DFT results

| crystal | symmetry | theory | bulk modulus [GPa] | expt. |
|---|---|---|---|---|
| rhombohedral PtMnF6 | #148 | r²SCAN+U | 29 | - |
| hexagonal RbFeH2P2O6 | #186 | r²SCAN+U | 51 | - |
| Ca4PdAg | P4/mcc | DFT-r2SCAN | 34 | - |
| PtAgAu4 | Cmmm | DFT-r2SCAN | 159 | - |
| CaY2Se4 | P2/m | r²SCAN+rVV10 | 47 | - |
| trigonal Sb2S | #164 | r²SCAN+D4 | 33 | - |
| cubic palladium hydride (PdH) | #225 | DFT-r2SCAN | 188 | bulk modulus = 159 GPa (X-ray diffraction to 100 GPa) |
| tetragonal In2VTi | #123 | DFT-r2SCAN | 92 | - |